First-principles data

PBEsol run on Zn₄PtPdY₆ [Pmmm, No. 47], 2 + 2 superlattice finished: E_form = -0.59 eV atom⁻¹
r2SCAN with HSE06 band edges run on V₂Ca₂O₇ [C2/m, No. 12], Ni_V finished: number of unpaired electrons in the +2 charge state = 3, number of unpaired electrons in the -2 charge state = 3, number of unpaired electrons in the -3 charge state = 2
r²SCAN run on Pt₅CrV₄ [P4/mmm, No. 123] finished: V 3d partial density of states at the Fermi level per eV per V atom = 0.94, Cr 3d partial density of states at the Fermi level per eV per Cr atom = 0.68, Pt 5d partial density of states at the Fermi level per eV per Pt atom = 0.23
r²SCAN run on Hf₇N₈ [P1̄, No. 2], (212) face finished: workfunction = 2.19 eV
r²SCAN run on Sn₉MgCa₂ [P4/mmm, No. 123] finished: closest Mg–Sn contact distance = 3.26 angstrom, smallest tin–tin separation d_min = 3.26 angstrom, closest Ca–Sn contact distance = 3.34 angstrom
PET-OMAD-S (machine-learned potential) run on AlWS₄ [Cmmm, No. 65] finished: atomic volume = 18.6 Å3/atom
r²SCAN run on InTaO4 [Pnc2] finished: centre of the most intense infrared absorption band = 520 cm⁻¹, intensity of the strongest IR band = 1305 km/mol, combined IR intensity of all vibrational modes = 6802 km/mol, max. polar LO freq. = 786 cm⁻¹
r²SCAN run on SnAlZn [P4/nmm, No. 129] finished: optical dielectric constant (real part, 633 nm) = -48, imaginary dielectric function ε2(633 nm) = 32
HSE06 + SOC run on Zn₃Ba₂As₂O₂ [I4/mmm, No. 139] finished: S (undoped, 600 K) = -355 μV/K, S (undoped, 900 K) = -261 μV/K
r2SCAN+U run on KNaMnSi4O10 [P-1] finished: Curie–Weiss θ = -4.4 K
r2SCAN with HSE06 band edges run on Cu₆As₄S₉ [P1, No. 1], V_S, site 1a at 0.25 0.49 1.01, in the growth that favours it most (remark: further charges may be stable) finished: formation energy (charge 0, Fermi level at VBM) = 1.13 eV
r2SCAN+rVV10 run on Fm-3m HfO2(110) on Pnma YF3(010) finished: interfacial work of separation = 1.33 J m⁻², smallest cross-interface atomic separation = 2.04 angstrom, interfacial dipole energy = -0.67 eV
HSE06 run on AlAgRb₂H₆ [I4/mmm, No. 139] finished: calculated direct gap Eg^dir = 3.10 eV, calculated band-gap energy (incl. SOC) = 2.10 eV
r2SCAN+U+rVV10 run on Al₂FeCl₈ [C2/m, No. 12] finished: E_form = -1.59 eV atom⁻¹
PBEsol run on RuCo₃NbTa [P2/c, No. 13], 2 + 2 superlattice finished: mean density of states in a window of roughly ±0.4 eV centred on EF = 1.415 states/eV per atom, spin polarisation of the electronic states near the Fermi level = -1.80 %, largest local magnetic moment (spin contribution) = 0.126 μ_B
HSE06 run on Pt₂NiFe [P4/mmm, No. 123] finished: calculated band gap Eg = 0.00 eV
r²SCAN run on Pd8As [I4/mmm] finished: Pd 4d partial density of states at the Fermi level per eV per Pd atom = 1.17, As 4s partial density of states at the Fermi level per eV per As atom = 0.16, As 4p partial density of states at the Fermi level per eV per As atom = 0.26
r2SCAN+rVV10 run on Te₄O₉ [R3̄, No. 148] finished: atomic volume = 14.0 Å3/atom; vs measured: volume = 13.97 Å³/atom (diffraction)
r²SCAN run on AgLaO₃ [Pbcm, No. 57], at 300 K finished: κL along a in a single 100 nm grain = 3.2 W/mK, b-axis lattice thermal conductivity of a single 100 nm grain = 3.3 W/mK, single-grain lattice thermal conductivity κl (c axis, 100 nm grain) = 5.9 W/mK
r²SCAN run on WBa₃O₆ [P1, No. 1] finished: convex hull distance ΔE_hull = 0.0 meV/atom, energy of cohesion = 6.05 eV atom⁻¹, crystallographic density Dx = 7.06 g/cm3, ΔHf (incl. SOC) = -2.936 eV atom⁻¹
r²SCAN run on Ga₃Ni₄Ge [R3, No. 146] finished: shear modulus = 75 GPa, E = 196 GPa
PET-MAD-S 1.6+D3(BJ) (machine-learned potential) run on Ag₂CuK₃C₆ [C2/m, No. 12] finished: vt (polycrystal) = 2.402 km s⁻¹, Debye temperature from elastic constants = 281.7 K
r²SCAN run on SnGa₄Sb₂Te [I4̄2m, No. 121] finished: E_form = -0.21 eV atom⁻¹
PBEsol+SOC run on AlFe₃V₂ [P4/mmm, No. 123] finished: net spin moment = 0.13 μ_B/atom
r²SCAN run on U₄PSe₃ [P2/m, No. 10] finished: electric field gradient Vzz at P = -0.30 ×10²¹ V/m², asymmetry parameter of the electric field gradient at P = 0.50
vdW-DF-cx run on Pd₂PtMg [P4/mmm, No. 123], -2% biaxial strain in the (001) plane finished: lowest zone-center optical phonon frequency (negative if imaginary) = 125.4 cm⁻¹
r²SCAN run on RuZnSr₂O₅ [Cmc2₁, No. 36] finished: closest Zn–O contact distance = 1.88 angstrom, closest Ru–O contact distance = 1.91 angstrom, closest Sr–O contact distance = 2.46 angstrom
HSE06 run on rutile GeO₂ [P4₂/mnm, No. 136], F_O–Si_Ge pair finished: binding energy of the complex for (F_O–Si_Ge)• formed from F_O• + Si_Ge× (> 0 is attractive) = 0.12 eV
r²SCAN run on CaYGa2 [Amm2] finished: E_form = -0.63 eV atom⁻¹
LDA run on HfS₂ [P6̄m2, No. 187] (remark: doubtful) finished: real refractive index (589 nm) = 2.437, extinction coefficient at 589 nm = 0.921; vs measured: HfS2 (P-3m1): refractive index = 2.49
HSE06 run on wurtzite ZnO, interstitial vanadium diffusion, q=+2, unpaired electrons: 3 (remark: In r2SCAN a form with the displaced host atom further from the guest, or the host further rearranged, lies up to 0.2 eV below the lowest compact form; At the lowest form or the saddle a carrier is only weakly bound, and spreads over much of the supercell; In earlier runs, with structures that HSE06 relaxed itself, its barrier was 1.11 eV, so r2SCAN's may not suit this or the later methods; this method missed its lab check) finished: diffusion barrier in the (0 0 1) plane = 0.86 eV
r2SCAN+rVV10 run on TlLuGeS3 [P21/m] finished: effective mass of electrons = 0.50 m_e